compound, space group, case, measured, functional, remark, result
Al₃GaSc₄N₈, "Cm, monoclinic", "magnesium incorporated on the scandium sublattice (site 4 of 4), 1/8 substitution", -, GGA-PBEsol, -, calculated largest spacing between adjacent energy levels near the Fermi level 2.034 eV; calculated ε(lowest unoccupied) − ε(highest occupied) 0.000 eV
GaSI, "Pmn2₁, orthorhombic", -, -, M06-SX, -, calculated largest spacing between adjacent energy levels near the Fermi level 2.393 eV; calculated ε(lowest unoccupied) − ε(highest occupied) 2.393 eV
ordered Sn₀.₅Ge₀.₅Se, "P3m1, trigonal", "neutral germanium-on-tin antisite defect (site 2 of 3), periodic cell with 36 atoms", -, mTASK, -, calculated largest spacing between adjacent energy levels near the Fermi level 0.734 eV; calculated ε(lowest unoccupied) − ε(highest occupied) 0.734 eV
scheelite-type yttrium orthovanadate, -, -, "YVO4 (zircon, I41/amd): band gap 3.8 eV (single crystal, optical absorption and reflectance)", DD-r2SCANH, -, calculated largest spacing between adjacent energy levels near the Fermi level 4.907 eV; calculated ε(lowest unoccupied) − ε(highest occupied) 4.907 eV
K4Cu2PSb, Amm2, -, -, HSE06 hybrid DFT, -, calculated largest spacing between adjacent energy levels near the Fermi level 1.809 eV; calculated ε(lowest unoccupied) − ε(highest occupied) 1.809 eV
AuBa₂O₂Br, "R-3m, rhombohedral", "neutral bromine vacancy, periodic cell with 24 atoms", -, ωB97X, "doubtful: the run may have ended in a false, metastable or unconverged electronic or spin state", calculated largest spacing between adjacent energy levels near the Fermi level 3.287 eV; calculated ε(lowest unoccupied) − ε(highest occupied) 1.942 eV; highest spin moment of any atom 0.017 μ_B
scheelite scandium vanadate, -, "zinc incorporated on the vanadium sublattice, 1/4 substitution", "undoped ScVO4 (I41/amd): optical gap 3.49 eV (77 K, lowest band of the luminescence excitation spectrum)", GGA-PBEsol, -, calculated largest spacing between adjacent energy levels near the Fermi level 1.849 eV; calculated ε(lowest unoccupied) − ε(highest occupied) 0.000 eV
HNiOCl, "Cm, monoclinic", -, -, HSE06 hybrid DFT, -, calculated largest spacing between adjacent energy levels near the Fermi level 4.393 eV; calculated ε(lowest unoccupied) − ε(highest occupied) 4.393 eV; highest spin moment of any atom 1.710 μ_B
Al₂AgLiSe₄, "I-4, tetragonal", -, -, GGA-PBEsol, -, calculated largest spacing between adjacent energy levels near the Fermi level 2.008 eV; calculated ε(lowest unoccupied) − ε(highest occupied) 2.008 eV
MgCu2SiS2Se2, C2, "As substituting for S, 1 in 8", -, r2SCAN+D3(BJ), -, calculated largest spacing between adjacent energy levels near the Fermi level 1.439 eV; calculated ε(lowest unoccupied) − ε(highest occupied) 0.000 eV
TeAsI, "P2₁/m, monoclinic", "neutral tellurium vacancy, periodic cell with 24 atoms", -, HSE06+D3(BJ), -, calculated largest spacing between adjacent energy levels near the Fermi level 1.399 eV; calculated ε(lowest unoccupied) − ε(highest occupied) 1.399 eV
chalcopyrite CuInS2, I-42d, "Tl substituting for In, 25% Tl", "undoped CuInS2 (tetragonal, I-42d): band gap 1.5 eV (direct)", HSE06 hybrid DFT, -, calculated largest spacing between adjacent energy levels near the Fermi level 0.918 eV; calculated ε(lowest unoccupied) − ε(highest occupied) 0.918 eV
AlGa₇P₆As₂, "Cmm2, orthorhombic", -, -, HSE06 hybrid DFT, -, calculated largest spacing between adjacent energy levels near the Fermi level 2.086 eV; calculated ε(lowest unoccupied) − ε(highest occupied) 2.086 eV
antiperovskite SnCa₃O, "Pm-3m, cubic", "sulfur incorporated on the tin sublattice, 1/7 substitution", -, LAK, -, calculated largest spacing between adjacent energy levels near the Fermi level 0.267 eV; calculated ε(lowest unoccupied) − ε(highest occupied) 0.000 eV
Ruddlesden–Popper Ti₂Sr₃O₇, "I4/mmm, tetragonal", "rhenium incorporated on the strontium sublattice (9-fold site), 1/12 substitution", "undoped Ti2Sr3O7 (I4/mmm): optical gap 3.22 eV (taken as an indirect gap, at an unstated temperature, by photocurrent spectroscopy)", r2SCAN+rVV10, -, calculated largest spacing between adjacent energy levels near the Fermi level 1.579 eV; calculated ε(lowest unoccupied) − ε(highest occupied) 0.114 eV
PrSr₂SbO₆, "P2₁/c, monoclinic", -, -, HSE06 hybrid DFT, doubtful, calculated largest spacing between adjacent energy levels near the Fermi level 4.171 eV
palmierite-type strontium orthovanadate, -, -, "optical gap 3.75 eV (powder, diffuse reflectance edge)", HISS, -, calculated largest spacing between adjacent energy levels near the Fermi level 6.247 eV; calculated ε(lowest unoccupied) − ε(highest occupied) 6.247 eV
MgAl2O4, Cmcm, "Nb substituting for Mg, 1 in 10", -, GW (G0W0 from r2SCAN), -, calculated largest spacing between adjacent energy levels near the Fermi level 4.799 eV; calculated ε(lowest unoccupied) − ε(highest occupied) 2.480 eV
TiZrGe₄O₁₂, "C2, monoclinic", -, -, AM05, -, calculated largest spacing between adjacent energy levels near the Fermi level 3.472 eV; calculated ε(lowest unoccupied) − ε(highest occupied) 3.472 eV
CuAuTeSe₃, "P2₁/m, monoclinic", "antimony incorporated on the tellurium sublattice, 1/4 substitution", -, HSE06 hybrid DFT, -, calculated largest spacing between adjacent energy levels near the Fermi level 0.224 eV; calculated ε(lowest unoccupied) − ε(highest occupied) 0.000 eV
AuKSe, "Cmcm, orthorhombic", -, -, evGW@r2SCAN, -, calculated largest spacing between adjacent energy levels near the Fermi level 3.154 eV; calculated ε(lowest unoccupied) − ε(highest occupied) 3.154 eV
PbBaCl₄, "P4/mmm, tetragonal", "neutral chlorine vacancy, periodic cell with 24 atoms", -, CAM-B3LYP, -, calculated largest spacing between adjacent energy levels near the Fermi level 3.762 eV; calculated ε(lowest unoccupied) − ε(highest occupied) 2.828 eV; net magnetic moment of the simulation cell (spin only) 1 μ_B; highest spin moment of any atom 0.131 μ_B
BaLiOH, "P4/nmm, tetragonal", -, -, r2SCAN meta-GGA, -, calculated largest spacing between adjacent energy levels near the Fermi level 2.760 eV; calculated ε(lowest unoccupied) − ε(highest occupied) 2.760 eV
rhombohedral bismuth selenide, -, "sodium incorporated on the bismuth sublattice, 1/14 substitution", undoped Bi2Se3 (R-3m): band gap 0.3 eV (298 K), HSE06 hybrid DFT, -, calculated largest spacing between adjacent energy levels near the Fermi level 0.927 eV; calculated ε(lowest unoccupied) − ε(highest occupied) 0.000 eV
ZrTl₂Br₆, "R-3, rhombohedral", -, -, GW (G0W0 from r2SCAN), -, calculated largest spacing between adjacent energy levels near the Fermi level 4.258 eV; calculated ε(lowest unoccupied) − ε(highest occupied) 4.258 eV
lanthanum zirconate, "Fd-3m, cubic", "silicon incorporated on the oxygen sublattice (next to 4 La), 1/28 substitution", -, GGA-PBEsol, -, calculated largest spacing between adjacent energy levels near the Fermi level 2.179 eV; calculated ε(lowest unoccupied) − ε(highest occupied) 1.318 eV
Zn₆HgS₅Se₂, "R3m, rhombohedral", -, -, sX-LDA, -, calculated largest spacing between adjacent energy levels near the Fermi level 0.927 eV; calculated ε(lowest unoccupied) − ε(highest occupied) 0.927 eV
cadmium sulfide, "R3m, rhombohedral", "neutral sulfur vacancy (site 3 of 4), periodic cell with 32 atoms", undoped CdS (P63mc): band gap 2.42 eV, HSE06 hybrid DFT, -, calculated largest spacing between adjacent energy levels near the Fermi level 2.037 eV; calculated ε(lowest unoccupied) − ε(highest occupied) 2.037 eV
In4Ga3AlP8, Pm, "neutral In vacancy (site 1 of 4), 32-atom cell", -, DD-RSH-CAM, "doubtful: the moment doesn't fit the electron count, so bands are partly filled on this k-mesh", calculated largest spacing between adjacent energy levels near the Fermi level 0.904 eV; calculated ε(lowest unoccupied) − ε(highest occupied) 0.000 eV; net magnetic moment of the simulation cell (spin only) 1.5 μ_B; highest spin moment of any atom 0.473 μ_B
H6Cu3ZnO6Cl2, P-3m1, "Fe substituting for Cu, 1 in 6", -, HSE06 hybrid DFT, doubtful, calculated largest spacing between adjacent energy levels near the Fermi level 1.534 eV
Al₄InP₃Sb₂, "R3m, rhombohedral", "gallium incorporated on the indium sublattice, 1/4 substitution", -, PBE0, -, calculated largest spacing between adjacent energy levels near the Fermi level 1.818 eV; calculated ε(lowest unoccupied) − ε(highest occupied) 1.818 eV
In4Al3P7, R3m, "neutral Al interstitial, 42-atom cell", -, HSE06 hybrid DFT, doubtful, calculated largest spacing between adjacent energy levels near the Fermi level 0.556 eV